Task: estimate the MACE-MPA-0 (machine-learned potential) result for CaZnRuSi2 [I-4m2].
Answer: isotropic shear modulus μ (Hill approximation) 51.02 GPa, Hill Young's modulus EH 132.4 GPa, C11 149.8 GPa, C12 73.09 GPa, C13 89.88 GPa and C33 190.2 GPa

Q: What does r2SCAN give for Ag6Zn7 [R-3m]?
A: The total magnetic moment per atom is 0.0 μB per atom.

Measurements on unstrained BiFeO3 (R3c) find a volume of 12.48 Å³/atom (diffraction).
Task: estimate the rev-vdW-DF2 result for BiFeO3 [P4mm] (+1.2% uniaxial strain along [110]).
Answer: atomic volume 13 A^3/atom

Q: What does HSE06 give for Fe15GaGe4 [P4/mmm]?
A: The density of electronic states g(E) within roughly 0.4 eV on either side of the Fermi level is 0.395 states/eV per atom, the spin polarization around the Fermi energy is -38.62 % and the maximum atom-resolved spin moment is 3.012 μ_B.

Task: estimate the SOGGA result for PdNi6 [C2/m].
Answer: density of electronic states g(E) within roughly 0.2 eV on either side of the Fermi level 1.701 states/eV per atom, spin polarization around the Fermi energy -79.42 % and maximum atom-resolved spin moment 0.678 μ_B

Task: estimate the r²SCAN+rVV10 result for LiCdAsS4 [I-4].
Answer: hole effective mass in the ab plane 1.2 m0 and mh* (∥ c) 1.4 m0

Q: What does r2SCAN give for VRh6Ga5 [Cmmm]?
A: The avg. Bader charge (V) is 1.16 e, the avg. Bader charge (Rh) is -0.72 e and the avg. Bader charge (Ga) is 0.63 e.

Q: What does HSE06 give for TlMgSbBr6 [P312] (pressure: 0.5 GPa)?
A: The atomic volume is 35 A^3/atom.